DFT results

[Boltzmann equation in the hybrid HSE06] CuGeAsSe (R3m) (remark: without scattering by electrons; metallic, and in good metals electrons carry most of the heat; the lattice part leaves out scattering by electrons, so may be too high): κL anisotropy (max/min) at 300 K from the HSE06 phonon BTE = 1.37, lattice contribution to the thermal conductivity at 300 K, minimized over direction (Boltzmann equation, HSE06 hybrid functional) = 9.54 W m-1 K-1, κl,avg (HSE06, T = 300 K) = 11.9 W m-1 K-1
[r2SCAN+U] Ca2FeScO6 (calcium iron scandium oxide) (P21/c): calculated band-gap energy = 1.29 eV
[r2SCAN meta-GGA] Ca5P3F (P63/mcm): me* = 1.50 mₑ
[r2SCAN+DMFT at 600 K with a fixed double counting, paramagnetic] TiIrSi (titanium iridium silicide) (Pnma): Eg (DMFT, paramagnetic) = 0.0 eV, m*/m_band (DMFT) = 1.15, DMFT-calculated electronic heat capacity coefficient per f.u. = 6.1 mJ/(mol K²), maximum DMFT instantaneous local moment √⟨m_z²⟩ = 1.58 μ_B, largest long-lived local moment along one axis in paramagnetic DMFT = 0.16 μ_B
[HSE06 + spin-orbit coupling] ZrS3 (zirconium sulfide) (P21/m), electrons as charge carriers: thermoelectric power (TEP) at 300 K with doping of 1e+18 per cubic centimetre = -526 μV K⁻¹, thermoelectric power (TEP) at 300 K with doping of 1e+19 per cubic centimetre = -329 μV K⁻¹, thermoelectric power (TEP) at 300 K with doping of 1e+20 per cubic centimetre = -143 μV K⁻¹, thermoelectric power (TEP) at 300 K with doping of 1e+21 per cubic centimetre = -24 μV K⁻¹
[HSEsol] Ga5PAs3Sb (Imm2): calculated smallest direct gap = 1.064 eV
[r2SCAN meta-GGA] CuBe2GaSe4 (copper beryllium gallium selenide) (I-42m): root mean square displacement (RMSD) of beryllium atoms along a single axis at 0 K = 7.0 pm, root mean square displacement (RMSD) of beryllium atoms along a single axis at 300 K = 9.9 pm, root mean square displacement (RMSD) of copper atoms along a single axis at 0 K = 4.9 pm, root mean square displacement (RMSD) of copper atoms along a single axis at 300 K = 10.8 pm, root mean square displacement (RMSD) of gallium atoms along a single axis at 0 K = 4.2 pm, root mean square displacement (RMSD) of gallium atoms along a single axis at 300 K = 8.7 pm
[r2SCAN+rVV10] PbF4 (lead fluoride) (I4/mmm): elastic stiffness C11 = 265 GPa, elastic stiffness C12 = -4.3 GPa, elastic stiffness C13 = 4.1 GPa, elastic stiffness C33 = 44.6 GPa, elastic stiffness C44 = 14.7 GPa, elastic stiffness C66 = 7.8 GPa
[r2SCAN+U] CrF3 (chromium fluoride) (R-3c): shear modulus G = 47 GPa, Young's modulus = 105 GPa
[r2SCAN meta-GGA] Ba2ScF8 (barium scandium fluoride) (C2/m): Sc quadrupolar coupling constant CQ (absolute value) = 57.2 MHz, max. NQR freq. (Sc) = 12.2 MHz
[GGA-PBEsol] Y7Zn2H10 (I4/mmm): atomic volume = 13.6 Å^3/atom
[r2SCAN meta-GGA] MgTe2O5 (Pbcn), at 300 K: median heat-carrier MFP = 23 nm, median group velocity vg of the heat carriers = 2.3 km/s, thermal-conductivity-weighted median phonon lifetime = 9.5 ps
[HISS] Na3LuBrCl5 (P1): atomic volume = 27.0 Å^3/atom
[r2SCAN shifted to the HSE06 gap + spin-orbit coupling] CaBi2Se4 (calcium bismuth selenide) (Cmcm): static index of refraction (electronic only) = 4.07, high-frequency dielectric constant ε∞ = 16.6, index of refraction at 589 nm = 4.37, Δn(λ → ∞) = 0.386, birefringence at a wavelength of 589 nm = 0.230, direct-transition absorption onset at α = 1 × 10⁴ cm⁻¹ = 0.69 eV
[r2SCAN meta-GGA] Mn3SnGe2 (manganese tin germanide) (P6/mmm): log-log slope of magnetic moment versus volume = 1.31, bulk modulus (K) = 68.2 GPa
[r2SCAN+rVV10] C12H10Cl2NNaO5 (P-1): E above hull = 269 meV atom⁻¹, cohesive energy Ec = 4.92 eV/atom, mass per unit volume = 1.77 g cm⁻³
[MACE-MPA-0+D3(BJ) (machine-learned potential)] CuAgS4O10 (P-1): lowest ω_opt(Γ) (< 0 if imaginary) = 34.83 1/cm
[r2SCAN+rVV10 with HSE06 band edges] Ba2YGaTe5 (Cmc21), Y vacancy, in the growth that favours it most: formation energy for EF in the middle of the band gap = 1.65 eV
[PET-OMat-S (machine-learned potential)] intermetallic Ni2Co3In3 (P-62m) (remark: without LO-TO splitting): highest phonon wavenumber at q = 0 (without LO–TO splitting) = 242 1/cm
[r2SCAN meta-GGA] Ti2SiWC4 (P3m1): heat of formation = -0.12 eV/atom
[r2SCAN+U] NASICON-type Na4Fe2(PO4)3: K0 = 100 GPa
[r2SCAN+rVV10] Fe6Co (R-3m): maximum atomic magnetic moment μ_max = 2.86 μ_B, μ0M = 2.54 T, magnitude of the spin polarization at the Fermi level = 57 %, energetic preference for ferromagnetism over the lowest-lying alternative ordering = 161 meV per magnetic atom
[r2SCAN meta-GGA] wurtzite ZnO (P63mc), Sn on Zn's site next to Sn on Zn's site: metastable (3+/2+) level relative to the valence band maximum = 0.60 eV
[r2SCAN meta-GGA] Ta4Ni2N (tantalum nickel nitride) (Fd-3m): averaged Ta self-IFC = 253 N/m, averaged Ni self-IFC = 149 N/m, averaged N self-IFC = 277 N/m
[r2SCAN meta-GGA] Ag16HgZn7Si8Se32(103) slab (I-4): E_surf = 0.41 J m⁻²
[HSE06 hybrid DFT] InGa3N4 (indium gallium nitride) (P-4m2), +2.25% uniaxial strain along [100], other dimensions held: calculated band-gap energy = 1.85 eV [expt.: InGa3N4 (alloy, P63mc): band gap 2.55 eV (film, 105 nm, 295 K, optical transmission)]
[r2SCAN + spin-orbit coupling] Cu2ZnGeTe3S (Cm) (remark: The undoped crystal's own electrons and holes change the coefficient by 10 μV/K or more up to 10¹⁹ per cm³ at 300 K, up to 10²⁰ at 600 K and up to 10²⁰ at 900 K, and the second set's often at heavier doping and lower temperature too. Those values, of which some even have their sign reversed, hang on the overlap, and on giving electrons and holes the same relaxation time. r2SCAN can close a real gap. HSE06 gives these bands a gap of 0.41 eV): intrinsic conductivity per relaxation time σ/τ at 300 K along the least conductive axis = 1.5 ×10¹⁸ per Ω m s, intrinsic conductivity per relaxation time σ/τ at 600 K along the least conductive axis = 2.9 ×10¹⁸ per Ω m s, intrinsic conductivity per relaxation time σ/τ at 900 K along the least conductive axis = 5.0 ×10¹⁸ per Ω m s
[GGA-PBEsol] Ba2S (barium sulfide) (P4/nmm), Ba_i^×, 24-atom cell, S-rich: defect formation energy = 3.67 eV
[r2SCAN + spin-orbit coupling] Cu2ZrTeSeS (C2/m), hole-type charge carriers (remark: The undoped crystal's own electrons and holes change the coefficient by 10 μV/K or more up to 10¹⁹ per cm³ at 600 K and up to 10¹⁹ at 900 K, and the second set's often at heavier doping and lower temperature too. Those values hang on the gap, and on giving electrons and holes the same relaxation time. r2SCAN usually makes a gap too narrow. HSE06 gives these bands a gap of 0.70 eV): peak relaxation-time-normalized power factor at 300 K = 6.1 ×10¹⁰ W/(m K² s), peak relaxation-time-normalized power factor at 600 K = 12 ×10¹⁰ W/(m K² s), peak relaxation-time-normalized power factor at 900 K = 16 ×10¹⁰ W/(m K² s)
[r2SCAN+rVV10] RbTlAgCl3 (P21/m): main component Vzz of the EFG tensor at Rb = -2.51 ×10²¹ V/m², EFG asymmetry parameter η at the Rb site = 0.34, Rb quadrupolar coupling constant CQ (absolute value) = 8.11 MHz, max. NQR freq. (Rb) = 4.13 MHz, main component Vzz of the EFG tensor at Tl = 6.35 ×10²¹ V/m², EFG asymmetry parameter η at the Tl site = 0.37
[r2SCAN+rVV10] C14H18Ag2I4N2 (P-1): hole mass 8° off the (010) normal = 1.2 mₑ, m* of holes at 8° from the a-axis = 3.3 mₑ
[r2SCAN+rVV10] RbPt2Se3 (rubidium platinum selenide) (R-3m) (remark: without LO-TO splitting): highest phonon wavenumber at q = 0 (without LO–TO splitting) = 228 1/cm